When monoclinic Au2P7 (space group #12) is calculated with HSE06, the theoretical E_g (direct) is 1.02 eV, the theoretical band gap including spin-orbit coupling is 0.98 eV and the theoretical direct band gap with SOC is 0.98 eV.
When orthorhombic CdLaCsTe3 (space group #63) is calculated with r²SCAN+rVV10, the theoretical E_g (direct) is 2.11 eV and the theoretical band gap including spin-orbit coupling is 1.88 eV.
When tetragonal VSrO3 (space group #140) is calculated with HSE06, the theoretical E_g (direct) is 1.47 eV.
When monoclinic PaNa3F7 (space group #8) is calculated with HSE06, the theoretical E_g (direct) is 3.12 eV.
When orthorhombic Ca2GeTeO7 (space group #74) is calculated with HSE06, the theoretical E_g (direct) is 4.20 eV, the volumetric mass density is 5.06 g/cm3 and the E_hull (compound itself excluded from the hull) is 11 meV/atom.
When UP2O7 (space group P1) is calculated with HSE06, the theoretical E_g (direct) is 3.45 eV.
We ran HSE06 on tetragonal ordered Ba0.5Sr0.5ZnF4 (space group #82) and found that its theoretical E_g (direct) is 7.43 eV and its theoretical band gap including spin-orbit coupling is 7.42 eV.
We ran r²SCAN+rVV10 on KSrInAs2 (space group C2/m) and found that its theoretical E_g (direct) is 0.48 eV.
When tetragonal AlAcLi2O4 (space group #121) is calculated with HSE06, the theoretical E_g (direct) is 5.94 eV, the theoretical band gap including spin-orbit coupling is 5.63 eV and the theoretical direct band gap with SOC is 5.63 eV.
When orthorhombic NaSi3As3 (space group #55) is calculated with HSE06, the theoretical E_g (direct) is 2.05 eV and the theoretical band gap including spin-orbit coupling is 2.01 eV.
When monoclinic CrCaSr2O6 (space group #14) is calculated with r²SCAN+U, the theoretical E_g (direct) is 0.89 eV.
We ran HSE06 on trigonal RhRbTeO6 (space group #149) and found that its theoretical E_g (direct) is 1.83 eV.
When cubic CdK6F8 (space group #225) is calculated with HSE06, the theoretical E_g (direct) is 6.84 eV and the theoretical band gap including spin-orbit coupling is 6.80 eV.
We ran HSE06 on RaCmF5 (space group C2/c) and found that its theoretical E_g (direct) is 6.92 eV and its theoretical band gap including spin-orbit coupling is 6.05 eV.
We ran HSE06 on orthorhombic ScY3O4Br4 (space group #38) and found that its theoretical E_g (direct) is 5.39 eV, its theoretical band gap including spin-orbit coupling is 5.11 eV and its theoretical direct band gap with SOC is 5.26 eV.
When Sr4Bi2O (space group I4mm) is calculated with HSE06, the theoretical E_g (direct) is 1.60 eV, the theoretical band gap including spin-orbit coupling is 0.88 eV and the theoretical direct band gap with SOC is 1.05 eV.
When LuBi2O4Br (space group P4/mmm) is calculated with r²SCAN, the theoretical E_g (direct) is 2.19 eV and the theoretical band gap including spin-orbit coupling is 1.66 eV.
When monoclinic Al2MgBr8 (space group #15) is calculated with r²SCAN+rVV10, the theoretical E_g (direct) is 4.63 eV.
When tetradymite (Bi2Te2S) (space group R-3m) is calculated with HSE06, the theoretical E_g (direct) is 0.78 eV, the theoretical band gap including spin-orbit coupling is 0.17 eV and the theoretical direct band gap with SOC is 0.17 eV. Experiment gives Bi2Te2S (R-3m) a band gap of 0.22 eV (polycrystal, from the Seebeck coefficient against temperature).
We ran r²SCAN+U on hexagonal Ce3B2O6Cl3 (space group #176) and found that its theoretical E_g (direct) is 1.91 eV.
When cubic AlN (space group #216) is calculated with rev-vdW-DF2, the theoretical E_g (direct) is 4.13 eV. As measured, AlN (F-43m) has a smallest direct gap of 5.93 eV (film, spectroscopic ellipsometry).
When hexagonal MoSe2 (space group #187) is calculated with HSE06, the theoretical E_g (direct) is 1.84 eV and the theoretical band gap including spin-orbit coupling is 1.37 eV. In the lab, MoSe2 (2H, P63/mmc) shows a smallest direct gap of 1.6 eV. In the lab, MoSe2 (P-6m2) shows an optical gap of 1.55 eV (film, 1 layer, photoluminescence peak).
We ran HSE06 on monoclinic NiP2O6 (space group #15) and found that its theoretical E_g (direct) is 5.97 eV.
We ran r²SCAN+rVV10 on orthorhombic IrSiTe (space group #43) and found that its theoretical E_g (direct) is 1.21 eV.